Computed values

formula, symmetry, system, theory, volume [Å³/atom], experiment
Li2BeO2, P-3m1, -, r2SCAN+rVV10, 7, -
Ga2BAs3O12, C2, -, HSE, 15, -
L12 Zr3Al, -, at 2 GPa, r²SCAN, 21, Zr3Al (Pm-3m) at ambient pressure: volume = 21.18 Å³/atom (diffraction)
CsCl-type YZn, -, -3% strain applied along the [001] axis, r²SCAN, 22, unstrained YZn (Pm-3m): volume = 22.90 Å³/atom (diffraction)
Rb2BaS2, P-3m1, -, r²SCAN, 36, -
trilead tetraoxide (Pb3O4), C2/m, -, r2SCAN+rVV10, 17, "Pb3O4 (Pbam): volume = 18.19 Å³/atom (180 K, diffraction)"
mercury uranium oxide (Hg2UO4), Cmmm, -, r2SCAN+rVV10, 19, -
tantalum titanium carbide (TaTiC2), P4/mmm, -, PET-OMAD-S (machine-learned potential), 10, -
bracewellite (chromium(III) oxyhydroxide), -, -, GGA-PBE, 8, CrO(OH) (Pmn21): volume = 7.82 Å³/atom (diffraction)
lithium iron molybdenum oxide (Li3FeMoO5), P-1, -, r2SCAN+U, 9, -
oldhamite (calcium monosulfide), -, -, LAK, 23, volume = 23.03 Å³/atom (diffraction)
Nb2V2O7F5, P1, -, r2SCAN+rVV10, 13, -
Cu3Ga3Se4Br4, I222, -, r2SCAN+D4, 24, -
lithium molybdenum nitride (LiMoN2), R3m, -, r²SCAN, 10, -
cesium ruthenium oxide (CsRuO3), P63/mmc, -, r²SCAN, 18, -
Tm-Rh-Hg compound Tm4RhHg3, P4/mmm, -, GGA-PBEsol, 22, -
magnesium rhenium nitride (Mg4ReN5), I4, -, GGA-PBEsol, 10, -
niobium vanadium silicide (NbVSi), I4/mmm, -, r²SCAN, 15, -
BaGa2PH2, Cm, -, r²SCAN, 20, -
ZrScNi4Si4, Cmmm, -, PET-OMAD-S (machine-learned potential), 13, -
La-Zn-Ga compound LaZnGa, Pnma, -, DFT-LDA, 21, -
Re-Pt compound RePt, Pmma, -, GGA-PBE, 15, -
bismuth magnesium telluride (Bi2Mg2Te5), P-3m1, -, r2SCAN+rVV10, 31, -
hexagonal tantalum diboride, -, -2.4% strain applied along the [11-20] axis, PET-MAD-S 1.6 (machine-learned potential), 9, unstrained TaB2 (P6/mmm): volume = 8.81 Å³/atom (diffraction)